{"formula": "tetragonal Cs₂UO₄ (cesium uranium oxide)", "sg": "I4/mmm", "xc": "r²SCAN+rVV10", "average volume per atom [Å^3/atom]": 20}
{"formula": "zircon-type LuPO₄", "sg": "I4₁/amd", "case": "at 3 GPa", "xc": "PET-OMAD-S (machine-learned potential)", "average volume per atom [Å^3/atom]": 11, "observed": "LuPO4 (I41/amd) at ambient pressure: volume = 11.45 Å³/atom (diffraction)"}
{"formula": "tetragonal Al₂BP₃", "sg": "I4̄m2", "xc": "DFT-PBEsol", "average volume per atom [Å^3/atom]": 17}
{"formula": "Cu2GeTe2", "sg": "R-3m", "xc": "rev-vdW-DF2", "average volume per atom [Å^3/atom]": 22}
{"formula": "tetragonal Ti-W-Mo-Al compound TiWMoAl₅", "sg": "P4/mmm", "xc": "PET-OMat-S (machine-learned potential)", "average volume per atom [Å^3/atom]": 16}
{"formula": "α-Sn", "sg": "Fd3̄m", "case": "at 2 GPa", "xc": "DFT-PBE", "average volume per atom [Å^3/atom]": 35, "observed": "Sn (Fd-3m) at ambient pressure: volume = 34.19 Å³/atom (diffraction)"}
{"formula": "hexagonal Zr-Co-Sn compound Zr₆CoSn₂", "sg": "P6̄2m", "xc": "DFT-r2SCAN", "average volume per atom [Å^3/atom]": 21}
{"formula": "ZnGaON", "sg": "P3m1", "xc": "r²SCAN+rVV10", "average volume per atom [Å^3/atom]": 11}
{"formula": "tetragonal NaZnSb (sodium zinc antimonide)", "sg": "P4/nmm", "xc": "DFT-PBEsol", "average volume per atom [Å^3/atom]": 24, "observed": "volume = 24.61 Å³/atom (diffraction)"}
{"formula": "tetragonal BiPaO₄ (bismuth protactinium oxide)", "sg": "I4₁/amd", "xc": "DFT-PBEsol", "average volume per atom [Å^3/atom]": 13}
{"formula": "cubic Zn₄Te₃O", "sg": "P4̄3m", "xc": "PET-OMAD-S (machine-learned potential)", "average volume per atom [Å^3/atom]": 23}
{"formula": "rhombohedral RbScS₂ (rubidium scandium sulfide)", "sg": "R3̄m", "xc": "r²SCAN+rVV10", "average volume per atom [Å^3/atom]": 24, "observed": "volume = 23.98 Å³/atom (293 K, diffraction)"}